DFT results

- Hg<sub>2</sub>GeSe<sub>4</sub> (#82): HSE06 hybrid DFT calculated minimum vertical gap between the valence and conduction bands 1.25 eV; vs measured: band gap 1.17 eV (low-temperature tetragonal)
- AlCaGe (#187): r2SCAN meta-GGA volumetric mass density 3.39 g cm⁻³, energy relative to competing phases 42 meV per atom, cohesive energy 3.71 eV/atom, D(E<sub>F</sub>) 0.33 per eV per atom
- BiPd<sub>2</sub>Mg (#225): GGA-PBE formation energy -0.47 eV/atom
- GaSr<sub>2</sub>Ge (#38): PBEsol with the coupling to phonons electronic specific heat coefficient γ 4.71 mJ/(mol K²)
- Ta3B8 (Cmmm): r2SCAN meta-GGA volumetric mass density 9.93 g cm⁻³, cohesive energy 7.30 eV/atom, D(E<sub>F</sub>) 0.17 per eV per atom
- B1 lithium chloride: GGA-PBEsol Hill shear modulus 23.90 GPa, E<sub>Hill</sub> 58.52 GPa, single-crystal elastic constant C11 64.30 GPa, single-crystal elastic constant C12 20.91 GPa, single-crystal elastic constant C44 25.49 GPa; vs measured: shear modulus 19.26 GPa (rock salt, 295 K, Hill average of single-crystal constants, ultrasonic pulse), Young's modulus 47.97 GPa (NaCl structure, polycrystal, 298 K, Voigt-Reuss-Hill average of single-crystal constants, from single-crystal elastic constants), C11 49.27 GPa (B1, single crystal, 298 K, adiabatic), C12 22.8 GPa (NaCl structure, single crystal, 298 K, adiabatic, ultrasonic), C44 24.6 GPa (NaCl structure, single crystal, 298 K, adiabatic, ultrasonic)
- ZrPt<sub>2</sub>GeN<sub>4</sub> (#8): GGA-PBE electronic density of states near the Fermi level (within about 0.2 eV) 0.470 states/eV per atom
- LiMnCl3 (R3c): r2SCAN meta-GGA magnetization M 0.00 μB per atom
- gadolinium oxychloride (GdOCl) (#129): r2SCAN meta-GGA volumetric mass density 6.62 g cm⁻³, energy relative to competing phases -155 meV per atom, cohesive energy 6.10 eV/atom
- HfBeSi (P63/mmc): r2SCAN meta-GGA electrical resistivity due to phonon scattering at 300 K in the direction of highest conductivity, calculated with r²SCAN 12.52 μΩ cm, resistivity ratio of the least conductive to the most conductive direction at the r2SCAN level 1.07, Ziman resistivity ρ<sub>e</sub>-ph at T = 77 K (r²SCAN) 1.48 μΩ cm, temperature coefficient of the phonon-limited resistivity at 300 K in r2SCAN 0.42 % per K, electron transport lifetime τ<sub>tr</sub> at 300 K (Drude model, r2SCAN) 47.4 fs, plasma energy ħω_p (r2SCAN) 2.81 eV
- HgNi<sub>2</sub>Sc<sub>2</sub> (#65): r2SCAN meta-GGA volumetric mass density 7.96 g cm⁻³, cohesive energy 4.04 eV/atom, D(E<sub>F</sub>) 0.67 per eV per atom
- NbTi<sub>2</sub>O<sub>4</sub> (#139): GGA-PBEsol magnetization M 0.00 μB per atom
- Cs<sub>4</sub>K<sub>2</sub>O<sub>6</sub> (#71): r2SCAN meta-GGA energy relative to competing phases 16 meV per atom
- Ni<sub>6</sub>Ge<sub>2</sub>Si (#189): r2SCAN meta-GGA modulus of elasticity in shear 54.9 GPa, E 150 GPa
- Rh<sub>8</sub>Sr<sub>3</sub>B<sub>6</sub> (#69): r2SCAN meta-GGA V/N 14.0 A^3/atom; vs measured: volume 13.92 Å³/atom (diffraction)
- B<sub>2</sub>NP (#122), +0.5% biaxial strain in the (110) plane: vdW-DF-C09 electron effective mass m* 0.34 m_e
- Ga<sub>3</sub>PSb<sub>2</sub> (#44): PET-OMAD-S (machine-learned potential) bulk modulus 56 GPa
- corundum-type indium oxide, +4.5% shear strain between [1-100] and [0001]: r2SCAN meta-GGA ε(0) 12.3
- Zr<sub>3</sub>Rb<sub>4</sub>Se<sub>14</sub> (#15): r²SCAN+rVV10 magnetization M 0.00 μB per atom
- InScRb<sub>2</sub>Cl<sub>6</sub> (#225): the RPA on the volume (on PBEsol's orbitals) volume in the random-phase approximation 32.53 A^3/atom
- RbB2F7 (Cm): HSE06 hybrid DFT calculated electronic band gap 10.20 eV
- Cu4TiS4 (I-42m): r²SCAN+rVV10 magnetization M 0.00 μB per atom
- cubic Laves phase Ir<sub>2</sub>Sc: r2SCAN meta-GGA formation energy -0.82 eV/atom; vs measured: formation enthalpy -199 kJ/mol (by direct synthesis calorimetry)
- BaRu4Sb12 (Im-3): GGA-PBEsol full-QHA α<sub>V</sub>/3 at 300 K (PBEsol) 9.2 10⁻⁶/K, proportion of the expansion from γ > 0 modes offset by γ < 0 modes at 300 K in PBEsol 0.0 %